| compound | symmetry | case | theory | remark | result | lab value |
|---|---|---|---|---|---|---|
| tetragonal PrOI (001) with a hexagonal SrCuAs (10-10) overlayer | - | - | r2SCAN+rVV10 with HSE06 band edges | 4f levels left out | valence band lineup (film measured from the substrate) 3.96 eV; conduction band lineup (film measured from the substrate) 0.167 eV | - |
| sodium titanium fluoride NaTiF<sub>4</sub> | Pbcn, No. 60 | - | HSE | - | magnitude of the largest Ti magnetic moment within atomic spheres 0.70 μ_B | - |
| amorphous Si79N11B10 at 2.330 g/cm³ | - | - | r2SCAN+rVV10 | a learned potential made the glass; this method failed its lab check; its conductivities tend to be low | 600 K thermal conductivity by the Allen-Feldman (AF) method 0.818 W m-1 K-1 | - |
| LaAuGa<sub>2</sub>Al<sub>4</sub> intermetallic | P4/mmm, No. 123 | - | r²SCAN | - | C<sub>11</sub> 147 GPa; C<sub>12</sub> 54.3 GPa; C<sub>13</sub> 65.1 GPa; C<sub>33</sub> 157 GPa; C<sub>44</sub> 67.0 GPa; C<sub>66</sub> 48.5 GPa | - |
| ThAl | Cmcm | - | r2SCAN, from the optical spectrum | - | conduction-electron plasma energy 3.08 eV | - |
| BaMo2O4 | I41/amd | - | SCAN+rVV10 | - | maximum atom-resolved spin moment 2.280 μ_B | - |
| Mg<sub>4</sub>IrPtAl<sub>2</sub> intermetallic | P-6m2, No. 187 | at 2 GPa | r²SCAN | - | V/N 17 Å^3/atom | - |
| Ru<sub>5</sub>Ir intermetallic | P-62m, No. 189 | (10-10) slab, 8.1 Å film | HSE | - | average DOS within approximately ±0.2 eV of the Fermi level 0.952 states/eV per atom | - |
| Zn2Ge2As3P | C2 | - | HSE06 with spin–orbit coupling | - | undoped electrical conductivity over relaxation time at 900 K 0.0019 ×10¹⁸ per Ω m s | - |
| In2GaSb3 | P21 | neutral O interstitial, 24-atom cell, from the pure elements | GGA-PBEsol | - | E<sub>f</sub> -1.4 eV | - |
| magnesium nickel oxide MgNiO<sub>2</sub> | P4/mmm, No. 123 | - | r2SCAN+U | - | average Bader charge of Mg 1.75 e; average Bader charge of Ni 1.26 e; average Bader charge of O -1.50 e | - |
| indium aluminum sulfide InAlS<sub>3</sub> | C2/m, No. 12 | neutral Al self-interstitial, 30-atom cell, from the pure elements | HSE06+D3(BJ) | doubtful: it includes the strain energy of another functional's geometry | E<sub>f</sub> -1.1 eV | - |
| C5H11F4N2P | P-1 | - | r2SCAN+rVV10 | - | V/N 8 Å^3/atom | volume = 8.93 Å³/atom (173 K, diffraction) |
| CoCd intermetallic | P6/mmm, No. 191 | spins parallel | GGA-PBEsol | - | lattice constant a 5.059 angstrom; lattice constant c 4.534 angstrom; density ρ 8.493 g cm⁻³; ⟨d<sub>NN</sub>⟩ 2.585 angstrom | - |
| Tl(0001) on ZrO2(001) (baddeleyite structure) | - | - | r2SCAN+rVV10 | - | interfacial distance 2.29 angstrom | - |
| Sc<sub>4</sub>Rh<sub>3</sub>Pt intermetallic | R-3m, No. 166 | - | r²SCAN | - | Fermi-level DOS including spin-orbit effects 0.54 per eV per atom; cohesive energy including spin-orbit coupling 5.73 eV/atom | - |